Computed values

Formula & Symmetry & Case & experiment & Method & Remark & Result \\
\hline
F₆HfLi₂ & P-31m, No. 162 & - & - & HSE & - & calculated minimum direct energy gap 10.03 eV; calculated SOC-corrected band gap 9.84 eV; calculated E_g^dir (with SOC) 9.97 eV \\
HgF2 & Fm-3m & - & - & r2SCAN+D3 & - & calculated minimum direct energy gap 1.50 eV \\
HfVS4 & C2/m & - & - & HSE & - & calculated minimum direct energy gap 0.55 eV \\
K₂OSe₂Ti & C2/m, No. 12 & - & - & HSE & - & calculated minimum direct energy gap 3.07 eV; calculated SOC-corrected band gap 2.97 eV \\
C₂₈H₂₀N₄O₁₀ & P-1, No. 2 & - & - & r2SCAN+rVV10 & - & calculated minimum direct energy gap 1.03 eV \\
Ag2GeO2F2 & C2/m & - & - & r²SCAN & - & calculated minimum direct energy gap 1.26 eV \\
K₃Nb₂O₈Sm & P-3m1, No. 164 & - & - & HSE & 4f levels left out & calculated minimum direct energy gap 5.94 eV \\
K3PO3Se & P21/m & - & - & HSE & - & calculated minimum direct energy gap 4.52 eV; calculated SOC-corrected band gap 4.47 eV \\
Au₂FeO₆Sc & C2/c, No. 15 & - & - & HSE & - & calculated minimum direct energy gap 2.11 eV; calculated SOC-corrected band gap 2.11 eV \\
Ba3MnS5 & I4/mcm & - & - & HSE & - & calculated minimum direct energy gap 1.04 eV \\
Br₄Ru & P2/m, No. 10 & - & - & r2SCAN+rVV10 & - & calculated minimum direct energy gap 0.80 eV \\
La₂S₅Sn & Pbam, No. 55 & - & - & HSE & - & calculated minimum direct energy gap 0.73 eV; calculated SOC-corrected band gap 0.59 eV; calculated E_g^dir (with SOC) 0.73 eV \\
GeHSi₂ & P-3m1, No. 164 & - & - & r2SCAN+rVV10 & - & calculated minimum direct energy gap 0.97 eV \\
C20H8S2 & P21/c & - & - & HSE & - & calculated minimum direct energy gap 2.44 eV; calculated SOC-corrected band gap 2.44 eV \\
CsMgMoF6 & Imma & - & - & r2SCAN+U & - & calculated minimum direct energy gap 4.15 eV \\
MoO₃ & P6₃, No. 173 & - & MoO3 (Pnma): band gap = 2.9 eV, density = 4.7 g/cm³ (298 K); MoO3 (orthorhombic alpha-MoO3, Pnma): smallest direct gap = 3.2 eV (nanostructure, diffuse reflectance spectroscopy) & HSE & - & calculated minimum direct energy gap 4.07 eV; calculated SOC-corrected band gap 3.72 eV; calculated density 4.86 g/cm^3; decomposition energy ΔE_d (compound minus competing phases) 81 meV per atom \\
Ba₅Mn₄O₂₁Sm₈ & I4/m, No. 87 & - & - & HSE & 4f levels left out & calculated minimum direct energy gap 3.17 eV \\
SrSiP2 & C2/c & - & - & HSE & - & calculated minimum direct energy gap 1.61 eV; calculated SOC-corrected band gap 1.57 eV \\
Mn₂PaS₆Tl₃ & C2/m, No. 12 & - & - & HSE & - & calculated minimum direct energy gap 1.89 eV; calculated SOC-corrected band gap 1.75 eV \\
AcNb3O9 & P212121 & - & - & HSE & - & calculated minimum direct energy gap 3.65 eV \\
HLi₂MnO₈P₂ & P2₁, No. 4 & - & - & HSE & - & calculated minimum direct energy gap 3.42 eV \\
Cd₂OS & Pnma, No. 62 & - & - & HSE & - & calculated minimum direct energy gap 1.17 eV; calculated SOC-corrected band gap 1.14 eV \\
N₅PrWZn₃ & P2₁3, No. 198 & - & - & r²SCAN & 4f levels left out & calculated minimum direct energy gap 2.51 eV \\
RbLaMgSe3 & Cmcm & - & - & r2SCAN+rVV10 & - & calculated minimum direct energy gap 3.03 eV \\
I₄STl₆ & P4/mnc, No. 128 & on the r2SCAN+rVV10 structure & band gap = 2.1 eV & G₀W₀@r2SCAN, plus r2SCAN's shift by spin-orbit coupling & - & calculated minimum direct energy gap 2.36 eV \\
Rb3KZn2Pb2 & Pm & - & - & HSE & - & calculated minimum direct energy gap 0.67 eV; calculated SOC-corrected band gap 0.48 eV; calculated E_g^dir (with SOC) 0.77 eV \\
ordered CsGa₀.₅Al₀.₅Se₂ & C2, No. 5 & - & - & HSE & - & calculated minimum direct energy gap 3.57 eV; calculated SOC-corrected band gap 3.55 eV \\
CrGaNbO₆ & P4₂nm, No. 102 & - & - & HSE & - & calculated minimum direct energy gap 1.78 eV \\
PbAlO(BO3) & Pnma & - & - & GGA-PBE & - & calculated minimum direct energy gap 3.24 eV \\
NiPt2S4 & Fd-3m & - & - & HSE & - & calculated minimum direct energy gap 1.13 eV; calculated SOC-corrected band gap 0.49 eV; calculated E_g^dir (with SOC) 1.15 eV \\
BiO₁₄Ru₄Yb₃ & R-3m, No. 166 & - & - & HSE & - & calculated minimum direct energy gap 1.36 eV \\
perovskite HoO₃Sc & - & - & HoO3Sc (Pnma): band gap = 5.95 eV (film, ellipsometry) & HSE & 4f levels left out & calculated minimum direct energy gap 6.40 eV; calculated SOC-corrected band gap 6.39 eV \\